| Formula | Space group | System | lab value | Functional | Remark | Result |
|---|---|---|---|---|---|---|
| MnPd$_2$O$_6$ | No. 162 | at 600 K | - | r2SCAN+rVV10 | - | wavenumber below which vibrational modes carry 50% of the heat current 120 1/cm; wavenumber below which vibrational modes carry 90% of the heat current 244 1/cm |
| ScMoGa | No. 74 | - | - | r²SCAN | - | V$_{zz}$(Sc) -1.39 ×10²¹ V/m²; η$_Q$(Sc) 0.08; magnitude of C$_Q$(Sc) 7.38 MHz; highest ν$_{NQR}$(Sc) 1.58 MHz; V$_{zz}$(Mo) 7.03 ×10²¹ V/m²; η$_Q$(Mo) 0.20 |
| Li$_2$YScAg$_2$In$_2$ | No. 115 | - | - | r²SCAN | - | Fermi-level DOS projected onto Y 4d orbitals (per eV per Y atom) 0.45; Fermi-level DOS projected onto Sc 3d orbitals (per eV per Sc atom) 0.54; Fermi-level DOS projected onto Ag 4d orbitals (per eV per Ag atom) 0.022; Fermi-level DOS projected onto In 5s orbitals (per eV per In atom) 0.002; Fermi-level DOS projected onto In 5p orbitals (per eV per In atom) 0.084 |
| BaSrZnMoO6 | F-43m | - | - | LDA+U | - | computed direct gap E$_g$,dir 2.457 eV |
| TiSnPtS6 | P3m1 | - | - | r2SCAN+D3(BJ) | - | average electron effective mass 0.94 m_e |
| Cd$_3$Ga$_2$ | No. 164 | on the lattice of Ag3Ga2 | - | r²SCAN | without LO-TO splitting | highest Γ-point phonon frequency 213 1/cm |
| HfSeI(110) | No. 131 | - | - | r2SCAN+rVV10 | - | specific surface energy 0.48 J/m² |
| Te2SeSO8 | No. 8 | (010)-plane biaxial strain: +1% | - | HLE16 | - | mean clamped-ion dielectric constant 4.009; mean long-wavelength refractive index 2.002 |
| Y6Zn5In | Immm | - | - | r²SCAN | - | real part of the relative permittivity at 633 nm 3.4; dielectric loss factor ε″ at 633 nm wavelength 19 |
| SrCaMg2Au4 | R-3m | - | - | r²SCAN | - | interband imaginary permittivity ε″ at 0.5 eV 48; interband imaginary permittivity ε″ at 0.75 eV 31; interband imaginary permittivity ε″ at 1 eV 16; interband imaginary permittivity ε″ at 1.25 eV 15; interband imaginary permittivity ε″ at 1.5 eV 11; interband imaginary permittivity ε″ at 2 eV 9.8 |
| orthorhombic BiTaO$_4$ | - | - | BiTaO4 (P-1): band gap 2.77 eV (powder, UV-visible diffuse reflectance) | PBE+D3 | - | computed minimum vertical gap between the valence and conduction bands 3.10 eV |
| InAlP (In fraction 0.625)/In$_{0.3125}$Ga$_{0.6875}$As$_{0.9375}$P$_{0.0625}$ heterostructure on a (001) In$_{0.625}$Al$_{0.375}$P substrate | - | - | - | HSE06+SOC | - | valence band offset E$_v$(In$_{0.625}$Al$_{0.375}$P) − E$_v$(In$_{0.3125}$Ga$_{0.6875}$As$_{0.9375}$P$_{0.0625}$) -0.687 eV; computed band gap of In$_{0.3125}$Ga$_{0.6875}$As$_{0.9375}$P$_{0.0625}$ 0.899 eV |
| CdI2-type HfTe$_2$ | - | holes | - | r2SCAN+SOC | The undoped crystal's own electrons and holes change the coefficient by 10 μV/K or more up to 10²⁰ per cm³ at 300 K, up to 10²⁰ at 600 K and up to 10²¹ at 900 K, and the second set's often at heavier doping and lower temperature too. Those values, of which some even have their sign reversed, hang on the overlap, and on giving electrons and holes the same relaxation time. r2SCAN can close a real gap. HSE06 gives these bands no gap | maximum power factor divided by relaxation time at 300 K 1.4 ×10¹⁰ W/(m K² s); maximum power factor divided by relaxation time at 600 K 4.4 ×10¹⁰ W/(m K² s); maximum power factor divided by relaxation time at 900 K 5.8 ×10¹⁰ W/(m K² s) |
| Fe$_2$AlGaGe$_2$ | No. 99 | - | - | WC | - | electronic DOS in a window of about ±0.4 eV centered on the Fermi energy 0.610 states/eV per atom |
| α-Si$_3$N$_4$ | No. 159 | As$_\text{i}$ center | - | HSE | further charges may be stable | trap level E$_t$ − E$_v$ (2+/3+) 0.66 eV; trap depth E$_c$ − E$_t$ (2+/3+) 5.47 eV; trap level E$_t$ − E$_v$ (+/2+) 1.98 eV; trap depth E$_c$ − E$_t$ (+/2+) 4.16 eV; trap level E$_t$ − E$_v$ (0/+) 2.70 eV; donor ionization energy (0/+) 3.43 eV |
| Li$_2$SeI$_6$ | No. 148 | 2D slab, 3 layers | - | HSE06+D3 | - | cleavage energy E$_{cl}$ 0.15 J/m² |
| TiGa$_6$ | No. 139 | double counting: fixed, bands: r2scan, kelvin: 600 | - | r2SCAN+DMFT at 600 K with a fixed double counting, paramagnetic | - | E$_g$ (DMFT, paramagnetic) 0.0 eV; DMFT mass enhancement 1.07; Sommerfeld constant per formula unit calculated within DMFT 7.1 mJ/(mol K²); maximum persistent local magnetic moment along one axis in the paramagnetic state (DMFT) 0.11 μ_B; largest DMFT instantaneous local moment m$_{inst}$ along the spin quantisation axis 1.61 μ_B |
| Sc$_5$Se$_6$ | No. 12 | - | - | r²SCAN | - | elastic constant C$_{46}$ 16.8 GPa |
| CaY2Rh9 | R-3m | - | - | r²SCAN | - | electron occupation of the 4d subshell per yttrium atom 2.0; mean energy of the filled yttrium 4d states measured from the Fermi level -2.32 eV; electron occupation of the 4d subshell per rhodium atom 8.3; mean energy of the filled rhodium 4d states measured from the Fermi level -2.54 eV |
| HfSi | No. 63 | - | HfSi (Pnma): volume 16.97 Å³/atom (diffraction) | PET-MAD-S 1.6 (machine-learned potential) | - | average volume per atom 16.9 Å³ per atom |
| Rb$_2$TbHoTe$_4$ | No. 10 | - | - | HSE | 4f levels left out | computed VBM–CBM gap 1.93 eV |
| LaFe5As3 | Cmcm | - | - | r²SCAN | - | net magnetization 1.08 T; spin polarization of the density of states at the Fermi level -39 % |
| LaAg$_2$In$_2$ | No. 139 | - | - | r²SCAN | - | enthalpy of formation -0.38 eV atom⁻¹ |
| YLu3Sb2Te2 | Cm | - | - | r2SCAN+SOC | - | average volume per atom 28.2 Å³ per atom |
| Cd$_2$NiF$_6$ | No. 136 | - | - | r2SCAN+U | - | distance between the nearest nickel and fluorine atoms 2.01 Å; distance between the nearest cadmium and fluorine atoms 2.21 Å |
| FePt2Cu | P4/mmm | - | - | r2SCAN+SOC | - | magnetocrystalline anisotropy K -4.04 MJ/m³; magnetic anisotropy energy (MAE) -1.4 meV per magnetic atom |
| KLiSrBr$_4$ | No. 11 | - | - | r2SCAN+rVV10 | - | DOS effective mass m$_d$* of the conduction band 0.37 m_e; conduction-band effective DOS at 300 K 5.6e+18 cm⁻³; energy separation between the two lowest conduction bands 0.90 eV; hole effective mass m$_h$* 1.2 m_e; density of states effective mass of holes 2.5 m_e; VB effective density of states at 300 K 1e+20 cm⁻³ |
| SrGa$_2$As$_2$O$_7$ | No. 155 | - | - | r²SCAN | - | largest component of the Pockels tensor 1.87 pm/V; max. electro-optic FOM (n³r) 10.7 pm/V; maximum electro-optic figure of merit n³r/ε (ε along the field) 0.94 pm/V |
| Rh$_2$CoSb | No. 139 | - | - | SevenNet-l3i5 (machine-learned potential) | - | lowest zone-center optical phonon frequency (negative if imaginary) 89.29 1/cm |
| Li$_2$PtF$_6$ | No. 136 | - | volume 10.93 Å³/atom (150 K, diffraction) | r²SCAN | - | average volume per atom 10.8 Å³ per atom |
| La$_3$Ag$_3$Al$_2$ | No. 47 | - | - | r²SCAN | - | enthalpy of formation -0.33 eV atom⁻¹ |
| Cu$_3$Sn | No. 71 | - | Cu3Sn (Cmcm): volume 14.29 Å³/atom (293 K, diffraction) | r2SCAN+rVV10 | - | average volume per atom 13.8 Å³ per atom |